Ionization potential
- Ir: 8.97 eV
- Pt: 8.96 eV